First-principles data

Task: estimate the r2SCAN result for Ca3Ag8In in R3m.
Answer: average volume per atom 21.3 A^3/atom

Task: estimate the EAM (force field) result for Ta3W13 in Amm2, no. 38.
Answer: average volume per atom 16.2 A^3/atom

Task: estimate the r2SCAN result for B4Rh3Ru2Sr2 in Fmmm, no. 69.
Answer: average volume per atom 14.4 A^3/atom

Q: What does r2SCAN+rVV10 give for BaSrAs2 in P-62m?
A: The average volume per atom is 33.1 A^3/atom.

Task: estimate the r2SCAN result for B2 FeV (remark: doubtful).
Answer: average volume per atom 12.7 A^3/atom
Experimentally, it has a volume of 12.32 Å³/atom (diffraction).

Task: estimate the r2SCAN+SOC result for SnHg3S4 in P-43m (+1% biaxial strain in the (001) plane).
Answer: average volume per atom 27.7 A^3/atom

Task: estimate the r2SCAN+U result for CoHfO3 in R-3.
Answer: average volume per atom 11.6 A^3/atom

Task: estimate the rev-vdW-DF2 result for SeSr2Te in P4/mmm, no. 123.
Answer: average volume per atom 34.2 A^3/atom

Task: estimate the r2SCAN result for EuIrGa2 in Cmcm.
Answer: average volume per atom 20.0 A^3/atom

Q: What does r2SCAN give for Au3BZr5 in P63/mcm, no. 193?
A: The average volume per atom is 18.9 A^3/atom.

Q: What does r2SCAN give for NbO3Rb in P63/mmc, no. 194?
A: The average volume per atom is 14.9 A^3/atom.
In the lab, NbO3Rb (P-1) shows a volume of 17.24 Å³/atom (diffraction).

Task: estimate the r2SCAN result for PSc4Se3 in Pm-3m, no. 221 (biaxially strained by +1% in the (111) plane).
Answer: average volume per atom 20.1 A^3/atom

Q: What does PET-OMAD-S (machine-learned potential) give for Ga8P3Sb5 in P3m1, no. 156?
A: The average volume per atom is 25.2 A^3/atom.

Q: What does PBEsol give for Ag2AuAl in P4/mmm?
A: The average volume per atom is 16.3 A^3/atom.

Q: What does r2SCAN+rVV10 give for Ag2K2Se4Zr in C222, no. 21?
A: The average volume per atom is 28.3 A^3/atom.

Task: estimate the PBEsol result for Au2Mg2P4Sr3 in P-3m1, no. 164.
Answer: average volume per atom 22.6 A^3/atom